Calculations on zinc-blende MnSe with r2SCAN+rVV10 yield a largest atomic moment of 4.23 μB, a magnetisation of 0.00 T and a lead of parallel spins over the best other order of -148.9 meV per magnetic atom.

With r2SCAN+rVV10, we obtain for Nb2SnO6 (R3m) a density of 5.27 g/cm³, an energy above competing phases of 112 meV/atom and a cohesive energy of 6.29 eV/atom.

Calculations on Hg3RhTm4 (Im-3m) with r2SCAN yield a formation energy of -0.65 eV per atom.

Calculations on Y2ON (I41/amd) with r2SCAN with the coupling to phonons yield a Sommerfeld coefficient γ in r2SCAN of 3.20 mJ/(mol K²).

With PBE, we obtain for Co Σ5(310) with Ta a boundary energy of 0.340 J/m², a segregation energy of -1.12 eV per solute, an embrittling potency of -0.921 eV per solute and a segregation energy of the least bound solute of -1.12 eV.

Calculations on Au2LaSi2 (I4/mmm) (in the unit cell of LaMn2Si2) with PBE yield a density of states within about 0.2 eV of the Fermi level of 0.206 states/eV per atom.

With Tersoff (force field), we obtain for 3C-SiC a volume of 10.4 Å³ per atom. Experimentally, it has a volume of 10.35 Å³/atom (diffraction).

With r2SCAN, we obtain for ZrSiB (Cmcm) a calculated band gap of 0.00 eV.

Calculations on LiNdS2 (R-3m) with HSE06 (remark: 4f levels left out) yield a calculated band gap of 2.47 eV.

Calculations on the (100) surface plane of Ga2Sc3N5 (C2/m) (film thickness 13.5 Å) with PBEsol yield a surface electron affinity of 3.52 eV.

With HSE06, we obtain for K2CsAs7P4 (P-1) a calculated least direct gap of 2.25 eV.

Calculations on a 2D slab of SnPbO2 (P4/nmm) (2-layer stack) with PBE+D3(BJ) yield a cleavage energy of 0.41 J/m².

Calculations on Cu2MoTi (P-6m2) with r2SCAN yield a volume of 13.9 Å³ per atom.

With r2SCAN, we obtain for Suzuki-type MgLi6Br8 a highest vibration at Γ, without the longitudinal shift of 356 cm⁻¹, a frequency of the strongest infrared line of 158 cm⁻¹, a share of the strongest infrared line in the strength of all of 80 %, a strength of the strongest infrared line of 3778 km/mol per formula unit and a strength per volume of all the infrared lines of 14.25 km/mol per Å³.

Calculations on SnNb4C2As (P-6m2) with PET-OMAD, Reuss's bound at 300 K (on a structure that the potential relaxed and DFT didn't) yield a Reuss bulk modulus at 300 K by a learned potential of 164 GPa.

With r2SCAN+rVV10, we obtain for Fe5Li3S8 (I-4) (remark: the magnetic order is undecided) a magnetic moment of 0.19 μB per atom.

With r2SCAN+rVV10, we obtain for CaSrI4 (Imma) a density of 3.98 g/cm³, an energy above competing phases of 17 meV/atom and a cohesive energy of 3.54 eV/atom.

With r2SCAN, we obtain for CuK3F6 (Fm-3m) a largest atomic moment of 1.23 μB, a magnetisation of 0.00 T and a lead of parallel spins over the best other order of -2 meV per magnetic atom.

With r2SCAN, we obtain for Y2O2Te (I4/mmm) (ε_biax = +1% in the (001) plane) a calculated smallest direct gap of 2.719 eV.

Calculations on a (11-20)-oriented slab of MgTe (~9 Å thick) with PW91 yield an ionization energy of 5.86 eV.

Calculations on chalcopyrite MgSiP2 (I-42d) with r2SCAN+rVV10 yield a volume of 20.7 Å³ per atom. In experiments on MgSiP2 (I-42d), the volume is 20.65 Å³/atom (diffraction).

Calculations on KNiBrCl2 (P4/mmm) with r2SCAN+U+rVV10 yield a volume of 23.5 Å³ per atom.

Calculations on TlNaS2 (R-3m) with PBEsol yield a hole mass (harmonic mean over directions) of 0.749 m_e.

With r2SCAN, we obtain for CdCu4Sr4 (P-3m1) a share of sunlight that a flat surface absorbs of 33 %, a plasmonic quality −ε1/ε2 at 555 nm of 1.16, a reflectance at 555 nm of 60 %, a transmittance of daylight through a film 10 nm thick of 56 %, a contrast of the reflectance between polarisations at 555 nm of 27 points and a ratio of the second-greatest to the greatest of the three principal plasma energies of 1.